First-principles data

[DFT-r2SCAN] Sr2As in I4/mmm, tetragonal, neutral Sr vacancy (9-fold site), 30-atom supercell (remark: doubtful: the moment doesn't fit the electron count, so bands are partly filled on this k-mesh): net spin moment of the cell = 1.111 μB, largest spin moment on one atom = 0.047 μB
[r2SCAN+U, at 300 K with vibrations] BaGd2NiO5 in Immm, orthorhombic: volume at 300 K with vibrations by r2SCAN+U = 14.30 Å³ per atom; vs lab value: volume 14.07 Å³/atom (diffraction)
[r2SCAN shifted to the HSE06 gap] Ag2SiS3 in C2/c: calculated onset above band gap = 0.16 eV, onset of direct absorption at 10 per μm = 3.53 eV, direct absorption at 589 nm = 0.43 per μm, efficiency of an ideal solar cell 0.5 μm thick by direct absorption = 15.8 %
[r2SCAN+rVV10] KCaGeBr5 in C2/c, monoclinic: electron density of states mass = 2.6 m_e, effective density of conduction states at 300 K = 1.1e+20 per cm³, distance to the next conduction band = 0.06 eV, hole mass = 1.2 m_e, hole density of states mass = 3.5 m_e, effective density of valence states at 300 K = 1.7e+20 per cm³
[DFT-r2SCAN] Ti3CrSn8 in C2, monoclinic, (010) face: surface energy = 0.8 J/m2
[r2SCAN+U] Sr2BiNiO6 in P21/c, monoclinic: electrons per atom (filled shells, Bi 6s) = 1.0, band centre from the Fermi level (filled shells, Bi 6s) = -9.37 eV, electrons per atom (filled shells, Bi 6p) = 1.1, band centre from the Fermi level (filled shells, Bi 6p) = -4.52 eV, electrons per atom (filled shells, Ni 3d) = 8.0, band centre from the Fermi level (filled shells, Ni 3d) = -3.60 eV
[r2SCAN with HSE06 band edges] monoclinic ZrO2, B at the O position, Wyckoff position 4e at (0.43, 0.17, 0.66) (remark: further charges may be stable): emission width at 300 K (hole capture at charge +1) = 0.60 eV
[r2SCAN+rVV10] Fr2TcBr6 in Fm-3m, cubic: field gradient Vzz (Fr) = 0.099 ×10²¹ V/m², field gradient's asymmetry (Fr) = 0.00, field gradient Vzz (Tc) = -0.006 ×10²¹ V/m², field gradient's asymmetry (Tc) = 0.00, quadrupole coupling size (Tc) = 0.020 MHz, highest NQR line (Tc) = 0.003 MHz
[DFT-r2SCAN] YAlSe3 in Pm: lattice thermal conductivity along a at 300 K by the Boltzmann equation in r2SCAN = 0.70 W/(m K), lattice thermal conductivity along b at 300 K by the Boltzmann equation in r2SCAN = 2.87 W/(m K), lattice thermal conductivity along c at 300 K by the Boltzmann equation in r2SCAN = 0.96 W/(m K), free path beyond which half of the heat is carried at 300 K by the Boltzmann equation in r2SCAN = 8.3 nm, mean lattice thermal conductivity with one isotope of each element at 300 K by the Boltzmann equation in r2SCAN = 1.57 W/(m K), share of the heat-carrying phonons' scattering that is by four-phonon collisions at 300 K by the Boltzmann equation in r2SCAN = 23.2 %
[MACE-MPA-0 (machine-learned potential)] ZrAgCu4 in F-43m: volume = 14 Å³/atom
[DFT-r2SCAN] CaAlNbO5 in C2/c, monoclinic: quadrupole coupling size (Al) = 3.30 MHz, highest NQR line (Al) = 0.928 MHz, field gradient Vzz (Nb) = 5.21 ×10²¹ V/m², field gradient's asymmetry (Nb) = 0.24, quadrupole coupling size (Nb) = 40.3 MHz, highest NQR line (Nb) = 6.69 MHz
[DFT-r2SCAN] AgCuCdSiS4 in I-4, tetragonal (remark: signs depend on the cell's orientation): Pockels coefficient (r41) = -1.55 pm/V, Pockels coefficient (r63) = -1.36 pm/V, Pockels coefficient (r13) = -0.72 pm/V, Pockels coefficient (r51) = -0.50 pm/V
[r2SCAN+U] Na2CuCoF6 in P21/c, monoclinic: other spins edge below the valence band top = 0.68 eV, other spins edge above the conduction band bottom = 2.44 eV
[DFT-r2SCAN] Mg2Al3CrS8 in R-3m, at 600 K: cubic forces at classical thermal displacements percent of harmonic = 23, four phonon percent of heat carrying phonons scattering = 8, tunnelling percent of conductivity = 9
[DFT-r2SCAN] LiPd3Al in Cmcm, orthorhombic: field gradient Vzz (Li) = -0.01 ×10²¹ V/m², field gradient Vzz (Al) = -0.15 ×10²¹ V/m², field gradient's asymmetry (Al) = 0.19, quadrupole coupling size (Al) = 0.532 MHz, highest NQR line (Al) = 0.159 MHz
[r2SCAN + spin-orbit coupling] ordered CaSe0.8S0.2 in Immm, orthorhombic: valence split off energy = 0.36 eV, valence spin splitting = 0.00 meV, valence spin splitting coefficient α = 0.00 eV Å, conduction spin splitting = 0.00 meV, conduction spin splitting coefficient α = 0.00 eV Å
[r2SCAN shifted to the HSE06 gap] Li3CrH6 in R-3c: refractive index at long wavelengths = 1.87, electronic permittivity = 3.50, refractive index at 589 nm = 1.93, birefringence at long wavelengths = 0.045, birefringence at 589 nm = 0.049, Abbe number = 21
[r2SCAN-L] Ru2CoAl3 in P4/mmm, tetragonal: volume = 13 Å³/atom
[r2SCAN with HSE06's shift] amorphous SnZnGaOx (Sn:Zn:Ga = 52:39:9) (remark: a learned potential made the glass): refractive index at 633 nm = 2.056
[SevenNet-0 (machine-learned potential)] ordered HgS0.25Se0.75 in Pmmm, orthorhombic: volume = 24 Å³/atom
[r2SCAN+rVV10] Sr2Zn2Bi3 in Cmcm: permittivity at 633 nm (ε1) = 4.4, permittivity at 633 nm (ε2) = 20
[DFT-r2SCAN] Ti3SnN2 in P63/mmc, hexagonal, (10-12) face: surface energy = 1.3 J/m2
[SCAN+rVV10] Ba5SnS6 in C2/m, (010) surface, 13.3 Å film: calculated band gap = 2.2 eV
[AM05] Co2PdSn4 in R-3m, rhombohedral: density of states within about 0.2 eV of the Fermi level = 0.606 states/eV per atom
[MACE-MPA-0 (machine-learned potential)] Ta2Ge3 in C2/m, monoclinic: lowest optical phonon at the zone centre (negative if imaginary) = 88.03 cm⁻¹
[DFT (LDA)] GeSi2 in I-4m2, -1.2% uniaxial strain along [001]: energy relative to the unstrained cell = 1.059 meV/atom, uniaxial stress, positive in tension = -1.342 GPa
[DFT-r2SCAN] LiScTeS4 in Imma, orthorhombic: electrons per atom (filled shells, Sc 3d) = 1.6, electrons per atom (filled shells, Te 5s) = 2.0, band centre from the valence band top (filled shells, Te 5s) = -11.37 eV, electrons per atom (filled shells, Te 5p) = 2.9, electrons per atom (filled shells, S 3p) = 4.8, band centre from the valence band top (filled shells, S 3p) = -2.63 eV
[r2SCAN+rVV10] (PCl4)(ICl2) in P-421m: energy above hull = 0.0 meV/atom, cohesive energy = 2.32 eV/atom, density = 2.56 g/cm³, formation energy with spin-orbit coupling = -0.711 eV/atom; vs lab value: density 2.53 g/cm³ (tetragonal, single crystal, X-ray density from lattice constants, X-ray diffraction)
[r2SCAN+rVV10] Cu2PdSiTe4 in I-42m, tetragonal: unscreened plasma energy of free electrons = 2.98 eV, lowest plasmon = 15.23 eV, sunlight absorbed by an opaque piece = 60 %, daylight through a 10 nm film = 61 %, width of hyperbolic range = 0.00 eV, mean interband ε2 from 800 to 2500 nm = 16
[r2SCAN+rVV10] BaAu2GeSe3S in P1, triclinic: bulk modulus = 34 GPa
[DFT (LDA)] hexagonal WC in P-6m2, hexagonal: energy of formation = -0.3 eV/atom; vs lab value: formation enthalpy -9.67 kcal/mol (α, 298.15 K)
[r2SCAN with HSE06 band edges] luzonite Ga0.75Al0.25As, O at the As position, in the growth limit that most favours this defect (remark: further charges may be stable): formation energy with Fermi level at valence band top (charge +1) = 2.71 eV, formation energy with Fermi level at valence band top (charge 0) = 3.81 eV, formation energy with Fermi level at valence band top (charge -1) = 4.88 eV